Calculated properties

[DFT (PBEsol)] BaSbSi [P-6m2], lattice fixed to that of BaGeSi: ρ × λ parallel to the c axis = 26.83 10⁻¹⁶ Ω m²
[DFT-LDA] AgBiOSe [P4/nmm], ε_biax = +3% in the (110) plane, all other strains zero: lowest Γ-point phonon frequency excluding acoustic modes (imaginary reported as negative) = -37.37 cm^-1
[r2SCAN+rVV10] C3H3BrN2 [P21/c]: V/N = 12 Å³/atom; vs lab value: volume 12.94 Å³/atom (200 K, diffraction)
[r2SCAN+rVV10] Ba₂HgS₃ [Pnma]: hole eff. mass (c direction) = 1.2 m0, hole effective mass along [100] = 1.9 m0, m*h,b = 3.4 m0
[DFT (r2SCAN)] N₂OTiZn₂ [Cmc2₁]: V/N = 12 Å³/atom
[r2SCAN+rVV10] Ca2Ag3USe6 [C2/m]: net magnetic moment μ = 0.0 μ_B/atom
[DFT (r2SCAN)] AuIn₂Pt₂ [Immm]: width of the energy range where the principal components of Re ε differ in sign = 0.00 eV, mean imaginary part of the interband dielectric function from 800 to 2500 nm = 34
[DFT (PBEsol)] CFe₂NiZn [P4/mmm], lattice fixed to that of Fe₂NiZnN: elastic stiffness c13 = 102.4 GPa, elastic stiffness c33 = 367.4 GPa, elastic stiffness c44 = 65.37 GPa, largest local magnetic moment (spin contribution) = 1.363 μB, VRH Poisson's ratio = 0.306, longitudinal wave speed cL in a polycrystal = 6.554 km s⁻¹
[PET-OMAD-S (machine-learned potential)] ordered PbS₀.₈Se₀.₂ [I4/mmm]: V/N = 26 Å³/atom
[r2SCAN + SOC] KLaO2 [R-3m], holes: peak thermoelectric power factor per relaxation time at 300 K = 23 ×10¹⁰ W/(m K² s), peak thermoelectric power factor per relaxation time at 600 K = 33 ×10¹⁰ W/(m K² s), peak thermoelectric power factor per relaxation time at 900 K = 35 ×10¹⁰ W/(m K² s)
[r2SCAN+rVV10] AgCuGeTe₄Zn [I-4], temp. 300 K: percentage ratio of third-order to harmonic forces under classical thermal sampling = 23, percentage share of four-phonon interactions in the scattering of heat-conducting phonons = 19, percent of lattice heat conduction due to interband phonon tunneling = 3
[hybrid DFT (HSE06)] As₂CuGe [I-42d]: calculated band gap = 0.0 eV
[HSE06 + SOC] Sr3Co(CN)3 [P63/m], holes: Seebeck coefficient at 600 K and a carrier concentration of 1e+18 cm⁻³ = 804 μV K⁻¹, Seebeck coefficient at 600 K and a carrier concentration of 1e+19 cm⁻³ = 606 μV K⁻¹, Seebeck coefficient at 600 K and a carrier concentration of 1e+20 cm⁻³ = 407 μV K⁻¹, Seebeck coefficient at 600 K and a carrier concentration of 1e+21 cm⁻³ = 204 μV K⁻¹
[r2SCAN+rVV10] (HCl)2(Cl2) [Cm]: electron density-of-states effective mass = 4.7 m0, conduction band effective density of states Nc at 300 K = 2.5e+20 per cm³, energy separation to the next conduction band = 3.22 eV, effective mass of holes = 3.7 m0, density of states effective mass of holes = 8.4 m0, valence-band effective DOS at 300 K = 6.1e+20 per cm³
[DFT (r2SCAN)] Lu2O2(O2) [C2/m]: net magnetic moment μ = 0.0 μ_B/atom
[DFT (r2SCAN)] F₇Li₂Rb₂Sr [C2/m]: heat of formation = -3.1 eV atom⁻¹